First-principles data

vdW-DF-cx predicts that As1 Fr1 Zn1 (P-6m2) has a volume per atom of 30.9 Å³/atom.
r2SCAN gives Ag1 Au3 Ge4 Sr2 (P-4m2) a perceptual lightness L* of 76, an a* value of 6, a CIELAB b* (+ yellow, − blue) of 14 and a chroma in the CIE L*a*b* colour space of 15.
r2SCAN predicts that Ge2 O5 Sr1 (Cmce) has a vibrational Helmholtz free energy at 50 K of 72 meV/atom, a vibrational Helmholtz free energy at 100 K of 70 meV/atom, a vibrational Helmholtz free energy at 200 K of 61 meV/atom, a vibrational Helmholtz free energy at 298 K of 46 meV/atom, a vibrational Helmholtz free energy at 600 K of -38 meV/atom and a vibrational Helmholtz free energy at 1000 K of -203 meV/atom.
r2SCAN+rVV10 gives SrCrC (P4/nmm) an unscreened free-carrier plasma energy ħω_p of 2.17 eV, a lowest principal unscreened plasma frequency of 0.68 eV, a lowest plasmon energy ħω_pl of 10.89 eV, a solar absorptance αs (opaque) of 59 %, a T_vis of a 10 nm film of 52 % and a spectral width of the indefinite-permittivity range of 0.00 eV.
r2SCAN+rVV10 predicts that K5LiBr6 (C2/m) has an effective mass of holes in the [101] direction of 2.8 mₑ, a hole effective mass along [010] of 3.5 mₑ and an effective mass of holes in the [10−1] direction of 3.5 mₑ.
r2SCAN gives Ir1 Mn1 Y1 (Imma) a stiffness matrix element C11 of 173 GPa, a stiffness matrix element C12 of 66.5 GPa, a stiffness matrix element C13 of 119 GPa, a stiffness matrix element C22 of 253 GPa, a stiffness matrix element C23 of 77.9 GPa and a stiffness matrix element C33 of 205 GPa.
r2SCAN+rVV10 predicts that Ce2 Rb3 S6 Sr1 (C2/m) has a largest spin magnetic moment in an atom-centered sphere of 0.56 μ_B.
r2SCAN+rVV10 predicts that non-crystalline (SiO$_{2}$)$_{0.851}$(ZrO$_{2}$)$_{0.123}$(La$_{2}$O$_{3}$)$_{0.026}$ (remark: a learned potential made the glass) has a volumetric mass density of 2.766 g/cm³, an elastic modulus of 63.646 GPa, a mean number of nearest neighbours around a cation of 4.230, a mean bond length ⟨d⟩ of 1.742 Å and a ΔE_form of -3.070 eV per atom.
HSE06 predicts that interstitial Co in amorphous HfO2 (mean over sites) (remark: this method missed its lab check; a learned potential made the glass) has a vertical transition level (+1 → +2) relative to the valence band maximum of 2.20 eV, a vertical defect level below Ec, charge state +1 to +2 of 3.45 eV, a vertical transition level (0 → +1) relative to the valence band maximum of 3.31 eV and a vertical defect level below Ec, charge state 0 to +1 of 2.34 eV.
PBEsol predicts that Au1 Cu1 Hf1 Ti1 (P4mm) has a Debye characteristic temperature from elastic data of 308.4 K.
r2SCAN gives As1 O7 Sc3 (C222_1) an effective mass of electrons of 1.60 mₑ.
r2SCAN+rVV10 predicts that an amorphous solid of 27.4% PbO, 3.9% Bi2O3, 68.7% SiO2 by moles (remark: a learned potential made the glass) has a phonon heat capacity Cv(500 K) in the harmonic approximation of 0.479 J/g·K and a phonon heat capacity Cv(600 K) in the harmonic approximation of 0.504 J/g·K.
r2SCAN predicts that ScHfRh2 (Fm-3m) has a volume per atom of 16.9 Å³/atom.
r2SCAN gives BaGa(BO3)F2 (P63/m) (remark: without LO-TO splitting) a highest optical phonon frequency at Γ of 1282 cm^-1.
r2SCAN gives Mg1 Pd2 Y1 (P4/mmm) an electric field gradient (EFG) Vzz at yttrium nuclei of -1.61 ×10²¹ V/m², a ηQ(Y) of 0.00, an electric field gradient (EFG) Vzz at magnesium nuclei of 0.41 ×10²¹ V/m², a ηQ(Mg) of 0.00, a magnitude of e²qQ/h at the Mg site of 1.96 MHz and a highest zero-field quadrupole resonance frequency of the Mg nuclei of 0.589 MHz.
r2SCAN gives Ga3 Ni12 Zn1 (P4/mmm) a plasma energy of 4.00 eV, a root-mean-square Fermi velocity of 3.58 ×10⁵ m/s, a product of resistivity and mean free path of 12.5 ×10⁻¹⁶ Ω m², a ħω_p,min of 3.46 eV, a largest intraband plasma frequency of 4.25 eV and a ρλ product along the best axis of 11.0 ×10⁻¹⁶ Ω m².
WC predicts that a Pb_{In} center in Ga1 In1 S1 Se1 (P2/m) (substitution level 1/8) (remark: doubtful: it includes the strain energy of another functional's geometry) has an energy of substitution of 0.94 eV.
r2SCAN predicts that SrMgAu (Pnma) has a mean Bader effective charge QB of Sr of 1.32 e, a mean Bader effective charge QB of Mg of 1.25 e and a mean Bader effective charge QB of Au of -2.57 e.
r2SCAN predicts that Au2 Ga2 Mg1 (P6_3/mmc) has a reflection dip wavelength λ_dip of 460 nm and a R at the reflectance dip of 64 %.
r2SCAN with spin–orbit coupling gives C7H10N2O5 (P2_1) a spin splitting ΔEVB of 0.00 meV and a spin splitting ΔCB of 0.00 meV.
r2SCAN+rVV10 predicts that trigonal HfS2 (0001)/orthorhombic Zn2SnO4 (101) [spinel (111)] has an interface separation energy of 0.62 J m⁻², a minimum interfacial distance of 2.19 Å and an interfacial dipole energy of 0.27 eV.
HSE06 gives Ca1 Ge1 Sn2 Te4 (P2/m) a computed direct gap Eg^dir of 0.74 eV, a computed band gap including spin-orbit coupling of 0.28 eV and a computed SOC-corrected minimum direct gap of 0.51 eV.
r2SCAN predicts that Pd5PtSn4 (Immm) has a formation energy of -0.45 eV per atom.
HSE06 predicts that P on Nb's site in B-Nb2O5 (C2/c) has a transition level (4+/2+) above Ev of 1.34 eV, a transition level (4+/2+) below Ec of 2.76 eV, a transition level (2+/0) above Ev of 1.63 eV, a transition level (2+/0) below Ec of 2.47 eV, a transition level (0/2−) above Ev of 4.00 eV and a transition level (0/2−) below Ec of 0.09 eV.
r2SCAN+U gives the O 1s core level of Sr2CoMoO6 (C2/m) an EB referred to the valence-band maximum (VBM) of 528.39 eV.
r2SCAN gives Co2 Ga1 Zn1 (101) (I4/mmm) (top layer half a layer of Co, then Ga) a work function Φ of 4.53 eV.
r2SCAN+rVV10 gives Rb4 Si1 Te4 (P4_2/nmc) a formation energy of -0.98 eV per atom.
r2SCAN gives Ag substituting for Cu in BaPdCuSi (R3m) (25% Ag) a DOS within ~0.4 eV of EF of 0.445 states/eV per atom.
PBEsol predicts that CoAg7 (I4/mmm) has a transverse sound velocity vt of the polycrystalline aggregate of 1.956 km/s and a Debye characteristic temperature from elastic data of 259.9 K.
r2SCAN gives a Ga_{Al} center in Al1 Fe1 Ge1 (P4/nmm) (substitution level 1/8) a DOS within ~0.4 eV of EF of 0.585 states/eV per atom.
r2SCAN predicts that Ag2 Mg3 Sr2 (C2/m) has an electric field gradient (EFG) Vzz at strontium nuclei of -3.26 ×10²¹ V/m², a ηQ(Sr) of 0.88, a magnitude of e²qQ/h at the Sr site of 24.0 MHz, a highest zero-field quadrupole resonance frequency of the Sr nuclei of 3.74 MHz, an electric field gradient (EFG) Vzz at silver nuclei of 7.11 ×10²¹ V/m² and a ηQ(Ag) of 0.47.
r2SCAN+rVV10 predicts that trigonal GST-147 has a B/G of 1.48, a compressional wave velocity of 3.17 km/s, a shear wave velocity of 1.89 km/s, a Debye-averaged speed of sound of 2.09 km/s, a TD of 197 K and a theoretical minimum κL of 0.39 W/mK. Experimentally, it has a Debye temperature of 187.5 K (trigonal layered 147 phase, single crystal, calorimetric, heat capacity).